{"compound": "chalcopyrite CuGaS2", "method": "PBEsol", "mean linear thermal expansion coefficient at 300 K [10⁻⁶/K]": 7.533, "mean Grüneisen parameter at 300 K": 0.972, "heat capacity at constant pressure at 300 K [J/(mol K)]": 90.12, "entropy at 298.15 K [J/(mol K)]": 117.56, "measured": "linear thermal expansion coefficient 8 10⁻⁶/K (chalcopyrite, 295 K, X-ray diffraction), heat capacity 89.2 J/(mol K) (single crystal)"}
{"compound": "Ni2In3 with palladium occupying 4 out of 8 nickel sites", "method": "r²SCAN", "volume change on forming from the elements [%]": -9.87, "heat of formation [eV/atom]": -0.386, "energy above competing phases [eV/atom]": 0.0065}
{"compound": "ZrNbW4Cr2N4", "space_group": "I4mm", "system": "-1.2% uniaxial strain along [001]", "method": "PBEsol+DMFT", "electronic heat capacity coefficient γ [mJ/(mol K²)]": 11.89}
{"compound": "ZrTaVSi6", "space_group": "P2, #3", "method": "PBEsol+DMFT", "electronic heat capacity coefficient γ [mJ/(mol K²)]": 6.048}
{"compound": "Pt6Cu5", "space_group": "P-1, #2", "method": "r²SCAN", "energy above hull [meV/atom]": 53, "cohesive energy [eV/atom]": 4.99, "states at Fermi level [per eV per atom]": 0.73, "unenhanced Sommerfeld coefficient [mJ/(mol K²)]": 18.9, "density [g/cm³]": 16.35, "formation energy with spin-orbit coupling [eV/atom]": -0.115}
{"compound": "CoGaGe", "space_group": "P4/nmm", "method": "PBEsol+DMFT", "electronic heat capacity coefficient γ [mJ/(mol K²)]": 5.628}
{"compound": "Mg2RuGa6", "space_group": "P-3m1, #164", "method": "r²SCAN", "energy above hull [meV/atom]": 85, "cohesive energy [eV/atom]": 3.15, "states at Fermi level [per eV per atom]": 0.28, "unenhanced Sommerfeld coefficient [mJ/(mol K²)]": 5.94, "density [g/cm³]": 6.13}
{"compound": "Lu2Ni2In", "system": "(100) film, about 7 Å thick", "method": "PBEsol+DMFT", "electronic heat capacity coefficient γ [mJ/(mol K²)]": 6.610}
{"compound": "La3MgBi5", "space_group": "P63/mcm, #193", "method": "r2SCAN+rVV10", "vibrational entropy (50 K) [J/(mol K)]": 97.2, "vibrational entropy (100 K) [J/(mol K)]": 214.2, "vibrational entropy (200 K) [J/(mol K)]": 357.3, "vibrational entropy (298 K) [J/(mol K)]": 444.6, "vibrational entropy (600 K) [J/(mol K)]": 600.3, "vibrational entropy (1000 K) [J/(mol K)]": 714.6}
{"compound": "HfTaPS", "space_group": "Imm2, #44", "method": "r2SCAN, harmonic, at constant volume", "harmonic heat capacity at 298 K by r2SCAN [J/(mol K)]": 87.6}
{"compound": "PrNi2Si2", "space_group": "I4/mmm, #139", "method": "r²SCAN", "energy above hull [meV/atom]": 0.0, "states at Fermi level [per eV per atom]": 0.62, "unenhanced Sommerfeld coefficient [mJ/(mol K²)]": 7.30, "density [g/cm³]": 6.59}
{"compound": "Sc3Au4Zn2", "space_group": "C2/m, #12", "method": "r²SCAN", "energy above hull [meV/atom]": 49, "cohesive energy [eV/atom]": 3.88, "states at Fermi level [per eV per atom]": 0.52, "unenhanced Sommerfeld coefficient [mJ/(mol K²)]": 11.07, "density [g/cm³]": 10.65, "formation energy with spin-orbit coupling [eV/atom]": -0.714}
{"compound": "Tl6SBr4", "space_group": "P4/mnc, #128", "method": "r2SCAN+rVV10", "vibrational entropy (50 K) [J/(mol K)]": 183, "vibrational entropy (100 K) [J/(mol K)]": 340, "vibrational entropy (200 K) [J/(mol K)]": 520, "vibrational entropy (298 K) [J/(mol K)]": 627, "vibrational entropy (600 K) [J/(mol K)]": 817, "vibrational entropy (1000 K) [J/(mol K)]": 958, "measured": "standard entropy 644 J/(mol K) (298 K, EMF)"}
{"compound": "Ba5Dy8Zn4O21", "space_group": "I4/m", "method": "r²SCAN", "vibrational entropy (50 K) [J/(mol K)]": 80, "vibrational entropy (100 K) [J/(mol K)]": 277, "vibrational entropy (200 K) [J/(mol K)]": 657, "vibrational entropy (298 K) [J/(mol K)]": 954, "vibrational entropy (600 K) [J/(mol K)]": 1558, "vibrational entropy (1000 K) [J/(mol K)]": 2029}
{"compound": "SrCa4Pt2", "space_group": "P21/m, #11", "method": "r²SCAN", "energy above hull [meV/atom]": 64, "cohesive energy [eV/atom]": 3.73, "states at Fermi level [per eV per atom]": 0.42, "unenhanced Sommerfeld coefficient [mJ/(mol K²)]": 6.93, "density [g/cm³]": 5.01, "formation energy with spin-orbit coupling [eV/atom]": -0.629}
{"compound": "non-crystalline Se-Te-Ge-Sb (29 at.% Te, 27 at.% Ge and 10 at.% Sb, balance Se)", "method": "r2SCAN+rVV10", "remark": "a learned potential made the glass", "vibrational entropy at 300 K [k_B per atom]": 5.32, "zero-point energy [meV/atom]": 23.2}